Formula & Space group & Case & Theory & Remark & Result & lab value \\
\hline
C15 V2Ta & Fd-3m, no. 227 & under biaxial strain of +2% in the (001) plane & LDA & - & volume 14.5 Å³ per atom & unstrained V2Ta (Fd-3m): volume = 15.29 Å³/atom (diffraction) \\
rock-salt RbF & Fm-3m, no. 225 & - & PBE & - & static dielectric constant 7.3 & static permittivity = 6.5 (table mostly at 300 K) \\
RhPtRuAl3 & P4mm & - & PW91 & - & density of states within about 0.2 eV of the Fermi level 0.223 states/eV per atom & - \\
TaLu3O7 & Pnma, no. 62 & - & r2SCANh & - & volume 12.7 Å³ per atom & - \\
AuPtLa & Imm2, no. 44 & - & r2SCAN+rVV10 & - & magnetic moment 0.00 μB per atom & - \\
CdNa2GeO4 & Pmn21, no. 31 & - & r²SCAN & - & magnetic moment 0.00 μB per atom & - \\
Cu4CaSrSi4 & P4/mmm, no. 123 & - & r²SCAN & - & magnetic moment 0.00 μB per atom & - \\
rock-salt BaS & Fm-3m & at 6 GPa & PBEsol & - & calculated smallest direct gap 1.834 eV & BaS (NaCl type, Fm-3m) at ambient pressure: smallest direct gap = 3.94 eV (single crystal, 2 K, direct gap at X point) \\
Al4Ba & I4/mmm, no. 139 & under biaxial strain of -1.5% in the (100) plane & PET-MAD-S 1.6 (machine-learned potential) & - & energy relative to the unstrained cell 3.931 meV/atom; mean in-plane stress, positive in tension -1.808 GPa & - \\
Ti2ScNaO6 & P21/m, no. 11 & spin-unpolarized & r²SCAN & - & formation energy -3.26 eV per atom & - \\
BiSr2F & P4/mmm, no. 123 & - & HSE06 & - & calculated band gap 0.62 eV & - \\
HfS2I2 & C2/m, no. 12 & - & r2SCAN+rVV10 & - & density 5.31 g/cm³; energy above competing phases 37 meV/atom; cohesive energy 4.20 eV/atom & - \\
CdCa2As2 & Cmc21, no. 36 & - & PBE & - & density 4.39 g/cm³; energy above competing phases -47 meV/atom; cohesive energy 3.04 eV/atom & - \\
NbO2 & I41/amd, no. 141 & - & r2SCAN, from the optical spectrum & - & plasma energy of the free electrons 5.04 eV & - \\
Te6BrCl2 & Cm & - & r2SCAN+rVV10 & - & calculated band gap 0.77 eV & - \\
NbTa2V3C6 & P-6, no. 174 & - & PBEsol & - & density 8.505 g/cm³; mean distance to the nearest neighbour 2.040 Å; lattice constant a 5.142 Å; lattice constant c 5.796 Å; mean distance from Ta to its 6 nearest neighbours 2.204 Å; mean distance from Nb to its 6 nearest neighbours 2.144 Å & - \\
Co2MgLiO4 & P2/m, no. 10 & - & r2SCAN+U & - & volume 9.2 Å³ per atom & - \\
NbCu2LiS4 & P-42m, no. 111 & - & r2SCAN, of the electrons alone, at long wavelengths & - & birefringence 0.481; refractive index 2.415 & - \\
ordered Si0.5Ge0.25Sn0.25 & Pmm2, no. 25 & under biaxial strain of +0.75% in the (001) plane & GFN1-xTB (tight binding) & - & lowest optical phonon at the zone centre (negative if imaginary) 58.87 cm⁻¹ & - \\
MgLi4Sb2 & R-3m, no. 166 & - & r²SCAN & - & density 3.48 g/cm³; energy above competing phases 49 meV/atom; cohesive energy 2.54 eV/atom & - \\
ScSiB & P-6m2 & - & r²SCAN & - & magnetic moment 0.00 μB per atom & - \\
NbW2CN2 & P-6m2 & - & r²SCAN & - & density of states within about 0.2 eV of the Fermi level 0.285 states/eV per atom; shear modulus (Hill average) 250.4 GPa; Young's modulus (Hill average) 616.0 GPa; elastic constant C11 704.5 GPa; elastic constant C12 201.0 GPa; elastic constant C13 190.9 GPa & - \\
AuLiNa & Pnma, no. 62 & wavelength: 633, thickness: 10 & PBE, for the best-conducting or the mean polarisation & - & energy of the lowest plasmon for the best-conducting or the mean polarisation 2.71 eV & - \\
rock-salt YAs & Fm-3m, no. 225 & - & PET-MAD-S 1.6 (machine-learned potential) & without LO-TO splitting & highest zone-center phonon 180 cm⁻¹ & - \\
WNbC2 & P-6m2 & on the lattice of TaNbC2 & r²SCAN & - & resistivity from phonons at 300 K (in the basal plane) 27.06 μΩ cm; resistivity from phonons at 300 K (along c) 145.6 μΩ cm; electron-phonon coupling constant λ 0.618; electrons' mean free path at 300 K 3.299 nm & - \\
Fe6Co3Ge3O16 & Cm, no. 8 & - & r2SCAN+U & - & calculated band gap 0.38 eV & - \\
CrVB2 & Amm2, no. 38 & - & PBEsol+DMFT at 600 K with a fixed double counting, paramagnetic & - & paramagnet's gap by DMFT 0.0 eV; mass enhancement by DMFT 1.2; electronic heat capacity coefficient γ by DMFT, per formula unit 6.9 mJ/(mol K²); instantaneous local moment by DMFT 1.87 μB; lasting local moment by DMFT 0.1 μB & - \\
MgGeN2 & P3m1, no. 156 & - & AM05 & - & lowest optical phonon at the zone centre (negative if imaginary) 154.1 cm⁻¹ & - \\
Cu2ScY & Fm-3m, no. 225 & - & PBEsol & - & formation energy -0.22 eV per atom & - \\
AlSb & F-43m & - & HSE06@PBE & - & calculated band gap 1.73 eV & band gap = 1.6 eV (zincblende, 0 K) \\
HfTl2F6 & P-62m, no. 189 & - & HSE06 & - & formation energy -2.97 eV per atom & - \\
Ba2IO6H3 & P31m, no. 157 & - & r2SCAN+rVV10 & - & volume 13.6 Å³ per atom & - \\